Calculated properties

DD-r2SCANH predicts that monoclinic Na₅VO₄F₂ (#14) has a computed electronic band gap of 8.5 eV.

hybrid DFT (HSE06) predicts that α-LiAlSiO₄ (#146) has a computed electronic band gap of 7.0 eV.

HSE06@PBE predicts that B1 KH has a computed electronic band gap of 4.5 eV.

Measurements on PtO2 (P-3m1) find a band gap of 1.8 eV (nanostructure, quoted from Jin et al.). GW (G0W0@r2SCAN) gives orthorhombic PtO₂ (#62) a computed electronic band gap of 2.0 eV.

hybrid DFT (HSE06) gives monoclinic SrLu₂HfO₆ (#4) a computed electronic band gap of 5.5 eV.

Experiment gives Li4GeS4 (orthorhombic, Pnma) a band gap of 4.13 eV. TASK predicts that tetragonal Li₄GeS₄ (#137) has a computed electronic band gap of 4.4 eV.

DFT (r2SCAN) gives NaLi4F5 (I4/m) a computed electronic band gap of 9.3 eV.

GW (G0W0@PBE) predicts that cubic HgF₂ (at 6 GPa) has a computed electronic band gap of 2.6 eV.

r2SCANh predicts that cubic Rb₃Rh (#225) has a computed electronic band gap of 0.6 eV.

Experimentally, BiTaO4 (P-1) has a band gap of 2.77 eV (powder, UV-visible diffuse reflectance). DFT (r2SCAN) predicts that BiTaO4 (Cmc21) has a computed electronic band gap of 3.2 eV.

hybrid DFT (HSE06) gives Cu3TeS3Br (R3m) a computed electronic band gap of 1.9 eV.

Experimentally, CsI (Pm-3m) has a band gap of 6.2 eV. HSE06@PBE gives CsCl-type CsI a computed electronic band gap of 4.7 eV.